Computed values

When LaYMn$_{2}$Ru$_{2}$P$_{4}$ [C222] is calculated with MACE-MPA-0 (machine-learned potential), the volume is 15.7 Å³/atom.
When K$_{2}$PbSTe [P2$_{1}$/m] is calculated with PBEsol, the volume is 38.0 Å³/atom.
When orthorhombic InVO$_{4}$ ([100] axis strained uniaxially by +0.8%) is calculated with PBEsol, the volume is 13.6 Å³/atom. In the lab, unstrained InVO4 (Cmcm) shows a volume of 13.53 Å³/atom (diffraction).
When WMoSe$_{4}$ [Cmm2] is calculated with r²SCAN+rVV10, the volume is 21.1 Å³/atom.
We ran r²SCAN on BiMn$_{2}$Se$_{4}$ [Cmcm] and found that its volume is 22.6 Å³/atom.
When Rb$_{3}$Hg$_{2}$Br$_{7}$ [Cmmm] is calculated with r²SCAN+rVV10, the volume is 34.4 Å³/atom.
When CuBiSe$_{2}$ [R3m] is calculated with r²SCAN, the volume is 27.9 Å³/atom.
We ran r²SCAN on Li$_{2}$MnPuSe$_{4}$ [P2/m] and found that its volume is 21.8 Å³/atom.
We ran PET-MAD-S 1.6 (machine-learned potential) on LiZrPtGa [F$\bar{4}$3m] and found that its volume is 15.8 Å³/atom.
When MoRh2Al [I4/mmm] is calculated with PBEsol, the volume is 14.0 Å³/atom.
When BaAu$_{2}$Bi$_{4}$ [Cmmm] is calculated with rev-vdW-DF2, the volume is 29.8 Å³/atom.
When RbCa$_{2}$BO$_{3}$Br$_{2}$ [R32] is calculated with LDA, the volume is 27.8 Å³/atom.
When Nb$_{4}$W$_{3}$Mo$_{4}$ [C2/m] is calculated with r²SCAN, the volume is 16.4 Å³/atom.
When Ho [R-3m] is calculated with r²SCAN, the volume is 31.4 Å³/atom. In the lab, Ho (P63/mmc) shows a volume of 31.12 Å³/atom (diffraction).
When SrY$_{2}$AgAu$_{2}$In$_{3}$ [Amm2] is calculated with r²SCAN, the volume is 23.9 Å³/atom.
When Al3Ga [Pm-3m] is calculated with SCAN, the volume is 16.3 Å³/atom.